Simulation summary

According to LDA, ScSi2TaO8 (I-4m2, no. 119) has a polycrystalline shear modulus in the Voigt-Reuss-Hill approximation of 113.2 GPa, an E_Hill of 294.3 GPa, a stiffness matrix element C11 of 462.6 GPa and a stiffness matrix element C12 of 86.76 GPa.
At the PET-OMAD-S (machine-learned potential) level, Cs3BrCl2 (P-3m1, no. 164) shows a polycrystalline shear modulus in the Voigt-Reuss-Hill approximation of 9.48 GPa, an E_Hill of 23.96 GPa, a highest Gamma-point phonon wavenumber of the calculated cell of 101.8 1/cm, an E_mix (ref. CsCl and CsBr, both Pm-3m) of 5.638 meV atom⁻¹, a polycrystalline Poisson's ratio ν (Hill average) of 0.264 and an isotropic aggregate VP of 2.613 km/s.
According to PET-OMAD-S (machine-learned potential), antifluorite Rb2S (Fm-3m, no. 225) has a polycrystalline shear modulus in the Voigt-Reuss-Hill approximation of 7.34 GPa, an E_Hill of 19.55 GPa, a stiffness matrix element C11 of 31.73 GPa, a stiffness matrix element C12 of 13.07 GPa, a stiffness matrix element C44 of 6.25 GPa and a polycrystalline Poisson's ratio ν (Hill average) of 0.331.
At the PET-OMAD-S (machine-learned potential) level, rock-salt ScSb shows a polycrystalline shear modulus in the Voigt-Reuss-Hill approximation of 36.36 GPa, an E_Hill of 92.57 GPa, a stiffness matrix element C11 of 166.9 GPa, a stiffness matrix element C12 of 18.55 GPa, a stiffness matrix element C44 of 21.57 GPa and a polycrystalline Poisson's ratio ν (Hill average) of 0.273.
According to PBEsol, B1 BaSe (at 4 GPa) has a polycrystalline shear modulus in the Voigt-Reuss-Hill approximation of 26.12 GPa, an E_Hill of 68.15 GPa, a stiffness matrix element C11 of 139.1 GPa, a stiffness matrix element C12 of 17.55 GPa and a stiffness matrix element C44 of 13.63 GPa.
According to PET-OMAD-S (machine-learned potential), HfNi2Si2 (I4/mmm) has a polycrystalline shear modulus in the Voigt-Reuss-Hill approximation of 68.78 GPa, an E_Hill of 182.5 GPa, a stiffness matrix element C11 of 242.5 GPa, a stiffness matrix element C12 of 125.1 GPa, a stiffness matrix element C13 of 148.6 GPa and a stiffness matrix element C33 of 254.6 GPa.
According to PBEsol, low cristobalite (SiO2) has a polycrystalline shear modulus in the Voigt-Reuss-Hill approximation of 39.70 GPa, an E_Hill of 60.67 GPa, a ΔE relative to P3121 of -1.52 meV atom⁻¹, a polycrystalline Poisson's ratio ν (Hill average) of -0.236 and an isotropic aggregate VP of 5.476 km/s. In experiments on SiO2 (P41212), the shear modulus is 39.1 GPa (α-cristobalite, 298 K, isotropic average), the Young's modulus is 65.2 GPa (single crystal, Brillouin scattering) and the Poisson's ratio is -0.16 (α-cristobalite, average over directions). In experiments on SiO2 (amorphous, fused quartz), the longitudinal speed of sound is 5968 m/s.
At the PBEsol level, Pb4TeS3 (Pm-3m) shows a polycrystalline shear modulus in the Voigt-Reuss-Hill approximation of 30.09 GPa, an E_Hill of 76.58 GPa, a highest Gamma-point phonon wavenumber of the calculated cell of 125.5 1/cm, a polycrystalline Poisson's ratio ν (Hill average) of 0.272, an isotropic aggregate VP of 3.493 km/s and a transverse sound velocity vt of the polycrystalline aggregate of 1.953 km/s.
At the PET-OMat-S (machine-learned potential) level, Au2O3 (Fdd2, no. 43) shows a polycrystalline shear modulus in the Voigt-Reuss-Hill approximation of 38.44 GPa, an E_Hill of 99.49 GPa, a polycrystalline Poisson's ratio ν (Hill average) of 0.294, an isotropic aggregate VP of 3.525 km/s, a transverse sound velocity vt of the polycrystalline aggregate of 1.904 km/s and a θD^el of 263.5 K.
At the PET-OMAD-S (machine-learned potential) level, HfSTe (F-43m, no. 216) shows a polycrystalline shear modulus in the Voigt-Reuss-Hill approximation of 15.83 GPa, an E_Hill of 41.54 GPa, a stiffness matrix element C11 of 52.98 GPa, a stiffness matrix element C12 of 28.70 GPa, a stiffness matrix element C44 of 18.91 GPa and a polycrystalline Poisson's ratio ν (Hill average) of 0.312.
According to PBEsol, zinc-blende BP (F-43m, no. 216) (-1% uniaxial strain along [111]) has a polycrystalline shear modulus in the Voigt-Reuss-Hill approximation of 165.9 GPa, an E_Hill of 378.0 GPa, an elastic strain energy of 1.732 meV atom⁻¹, an applied uniaxial stress (σ > 0 for tension) of -4.217 GPa and a polycrystalline Poisson's ratio ν (Hill average) of 0.140. When unstrained BP (F-43m) is measured, the shear modulus is 136 GPa, the Young's modulus is 324 GPa and the Poisson's ratio is 0.19.
According to PBEsol, ZnO (+3.6% biaxial strain in the (0001) plane) has a polycrystalline shear modulus in the Voigt-Reuss-Hill approximation of 40.45 GPa, an E_Hill of 109.3 GPa, a stiffness matrix element C11 of 191.2 GPa, a stiffness matrix element C12 of 105.7 GPa and a stiffness matrix element C13 of 95.52 GPa. When unstrained ZnO (P63mc) is measured, the Young's modulus is 123.5 GPa (ceramic, pore-free) and the C11 is 210 GPa (single crystal). When unstrained ZnO (hexagonal, P63mc) is measured, the C12 is 117.7 GPa. When unstrained ZnO (wurtzite, P63mc) is measured, the shear modulus is 46 GPa (single crystal, average computed from measured stiffnesses) and the C13 is 105 GPa.
At the PBEsol level, ordered Ga0.5Al0.5N (R-3m, no. 166) shows a polycrystalline shear modulus in the Voigt-Reuss-Hill approximation of 177.5 GPa, an E_Hill of 429.9 GPa, a stiffness matrix element C11 of 544.5 GPa, a stiffness matrix element C12 of 122.9 GPa and a stiffness matrix element C13 of 77.49 GPa.
According to PET-MAD-S 1.6 (machine-learned potential), GaBP2 (P-4m2, no. 115) has a polycrystalline shear modulus in the Voigt-Reuss-Hill approximation of 85.19 GPa, an E_Hill of 205.7 GPa, a stiffness matrix element C11 of 233.0 GPa, a stiffness matrix element C12 of 36.90 GPa, a stiffness matrix element C13 of 71.46 GPa and a stiffness matrix element C33 of 231.8 GPa.
At the PET-MAD-S 1.6+D3(BJ) (machine-learned potential) level, ordered CaSe0.75S0.25 (Pm-3m, no. 221) shows a polycrystalline shear modulus in the Voigt-Reuss-Hill approximation of 36.81 GPa, an E_Hill of 89.66 GPa, an E_mix (ref. CaS and CaSe, both Fm-3m) of 11.14 meV atom⁻¹, a polycrystalline Poisson's ratio ν (Hill average) of 0.218, an isotropic aggregate VP of 5.347 km/s and a transverse sound velocity vt of the polycrystalline aggregate of 3.212 km/s.
According to CHGNet 0.3.0 (machine-learned potential), Ta3Mo (P4/mmm, no. 123) has a polycrystalline shear modulus in the Voigt-Reuss-Hill approximation of 26.64 GPa, an E_Hill of 76.42 GPa, a stiffness matrix element C11 of 229.9 GPa, a stiffness matrix element C12 of 181.5 GPa, a stiffness matrix element C13 of 175.6 GPa and a stiffness matrix element C33 of 224.7 GPa.